Calculated properties

- FeTe2 in #205: HSE06 hybrid DFT calculated band gap Eg 0.00 eV [experiment: FeTe2 (Pnnm): band gap = 0.92 eV (thermal gap)]
- InGa5As6 in P31m: HSE06 hybrid DFT lowest zone-center optical phonon frequency (negative if imaginary) 57.37 cm⁻¹
- Co in contact with CdTe(110): r2SCAN meta-GGA interfacial energy 1.65 J/m^2
- amorphous Hf0.6Ga0.4O1.8 on GaN: r2SCAN meta-GGA (remark: a learned potential made the glass) insulator mass density ρ 7.427 g/cm3, gate dielectric optical permittivity ε_opt 3.789
- HfTa2NbC4 in #25: GGA-PBEsol lowest zone-center optical phonon frequency (negative if imaginary) 106.7 cm⁻¹, electron-phonon mass enhancement parameter λ 0.686, 300 K electron mean free path 4.811 nm
- β-Ga2O3/β-Al0.5In0.5GaO3 on β-Al0.5In0.5GaO3(010): a dielectric-dependent hybrid + SOC (remark: this method failed a lab check: barrier for holes) VBO (β-Ga2O3 − β-Al0.5In0.5GaO3) -0.131 eV
- Mg3MnCo8 in R3m: r2SCAN meta-GGA Mn 3d partial density of states at the Fermi level per eV per Mn atom 0.23, Co 3d partial density of states at the Fermi level per eV per Co atom 0.75
- Zn2TiSnO6 in #146, using the Zn2TiGeO6 cell parameters: HSE06 hybrid DFT lowest zone-center optical phonon frequency (negative if imaginary) 132.5 cm⁻¹
- ScCo4B4 in P42/nmc: r2SCAN meta-GGA Co quadrupolar coupling constant CQ (absolute value) 16.2 MHz, highest zero-field quadrupole resonance frequency of the Co nuclei 3.42 MHz, B-site Vzz -0.62 ×10²¹ V/m², ηQ(B) 0.55, B quadrupolar coupling constant CQ (absolute value) 0.607 MHz, highest zero-field quadrupole resonance frequency of the B nuclei 0.318 MHz
- Y3Au2 in #65: GGA-PBEsol average volume per atom 25.7 Å^3/atom [experiment: Y3Au2 (P4/mbm): volume = 25.38 Å³/atom (293 K, diffraction)]
- C5H13ClN2O2 in #4: HSE06 hybrid DFT calculated Eg (direct) 6.68 eV, calculated E_gap with SO coupling 6.67 eV
- Li4Sr3Sb4 in #71, mobile holes (h⁺): r2SCAN + SOC (remark: The undoped crystal's own electrons and holes change the coefficient by 10 μV/K or more up to 10²⁰ per cm³ at 300 K, up to 10²¹ at 600 K and up to 10²¹ at 900 K, and the second set's often at heavier doping and lower temperature too. Those values, of which some even have their sign reversed, hang on the overlap, and on giving electrons and holes the same relaxation time. r2SCAN can close a real gap. HSE06 gives these bands no gap) maximum PF/τ at 300 K 2.4 ×10¹⁰ W/(m K² s), maximum PF/τ at 600 K 4.9 ×10¹⁰ W/(m K² s), maximum PF/τ at 900 K 5.9 ×10¹⁰ W/(m K² s)
- CrRu2Ir in #123: r2SCAN meta-GGA absorption cross section per particle volume (C_abs/V) for a small sphere immersed in water, 400 to 700 nm 7.5 μm²/μm³, absorption cross section per particle volume (C_abs/V) for a small sphere immersed in water, 700 to 1350 nm 2.8 μm²/μm³
- Ba2Ca3Pt2 in #12: r2SCAN meta-GGA average net Bader charge per Ba atom 0.88 e, average net Bader charge per Ca atom 0.98 e, average net Bader charge per Pt atom -2.34 e
- ZrPt6Zn5 in #65: r2SCAN meta-GGA reflectivity for light of wavelength 450 nm 53 %, reflectivity for light of wavelength 550 nm 54 %, reflectivity for light of wavelength 633 nm 55 %, reflectivity for light of wavelength 650 nm 54 %
- NbMn2Ga in #225, (110)-layered antiferromagnetic order: HSE12 near-Fermi-level density of states (DOS, window half-width ≈ 0.4 eV) 0.341 states/eV per atom, largest local spin magnetic moment μ_spin 4.031 Bohr magnetons, total energy relative to the ferromagnetically initialized calculation 341.0 meV per Mn atom
- Ti5CN4 in #166: r2SCAN meta-GGA unscreened plasma frequency 6.5 eV, rms Fermi velocity √⟨v_F²⟩ 0.64 ×10⁶ m/s, total DOS at the Fermi level (both spins) 0.38 per eV per atom, electron–phonon mass-enhancement parameter λ 0.65, λtr 0.85, phonon energy at which the cumulative transport electron-phonon coupling reaches half its total 31 meV
- La3ZnGaSe7 in #173, Li_{Zn}, growth conditions most conducive to defect formation: r2SCAN+rVV10 with HSE06 band edges formation energy at the VBM for charge state +1 1.73 eV, formation energy at the VBM for charge state 0 1.09 eV, formation energy at the VBM for charge state -1 1.12 eV
- TiPt6Pd in #123, at a pressure of 15 GPa: PET-OMAD-S (machine-learned potential) lowest zone-center optical phonon frequency (negative if imaginary) 97.98 cm⁻¹
- C13H13N3O5 in #2: r2SCAN+rVV10 shifted to the HSE06 gap calculated blueshift of the absorption onset from the bandgap 0.04 eV, threshold energy for direct absorption of 10 per micrometer 2.18 eV, α at 589 nm (direct transitions only) 1.7 per μm, ideal solar cell efficiency for a 0.5 μm thick absorber with direct absorption only 20.5 %
- Fe5Ir in P4/mmm: GGA-PBEsol ωp for majority-spin electrons 4.0 eV, N(EF) for majority spin 0.56 per eV per atom, electron-phonon coupling strength in the majority-spin channel 0.35, spin-resolved λtr for the majority channel 0.36, plasma frequency of the minority-spin carriers 2.6 eV, N(EF) for minority spin 0.44 per eV per atom
- Y2Ir2Sn in #71: r2SCAN meta-GGA electronic density of states N(EF) with SO coupling 0.59 per eV per atom
- B3N2As in P3m1: GGA-PBEsol formation enthalpy -0.22 eV atom⁻¹
- Sr2AuO4 in #139: GGA-PBEsol near-Fermi-level density of states (DOS, window half-width ≈ 0.2 eV) 0.078 states/eV per atom, G_Hill 55.57 GPa, E_VRH 144.8 GPa, elastic constant C11 230.4 GPa, elastic constant C12 63.08 GPa, elastic constant C13 62.87 GPa
- Sr2Bi2S5 in #62: HSE06+D3 average volume per atom 24.7 Å^3/atom
- YSc2ZrSb2 in #107: r2SCAN meta-GGA absorption cross section per particle volume (C_abs/V) for a small sphere immersed in water, 400 to 700 nm 15 μm²/μm³, absorption cross section per particle volume (C_abs/V) for a small sphere immersed in water, 700 to 1350 nm 6.7 μm²/μm³
- YPd4Sn12 in Im-3: r2SCAN meta-GGA real dielectric function ε1(633 nm) -9.1, imaginary part of the dielectric function at 633 nm 31
- SrReF6 in #166: HSE06 hybrid DFT total magnetic moment per atom 0.38 μ_B/atom
- Y12Fe6Al in #204: r2SCAN meta-GGA electron population outside the atomic regions per formula unit 0.78
- K6YbI8 in #225: r2SCAN+rVV10 formation enthalpy -1.69 eV atom⁻¹
- (001)-oriented low-temperature monoclinic BaBiO3 surface in #14, 2 O termination above 2 Bi, from the bulk band edges: HSE06 hybrid DFT surface electron affinity χ 3.99 eV
- (0001)-oriented Hf6Al7 surface in #166: r2SCAN meta-GGA (remark: on the Hf side of (0001), with the saddle 0.23 eV below the gas) DFT-r2SCAN reaction barrier for H2 dissociation starting from the free molecule and clean surface 0 eV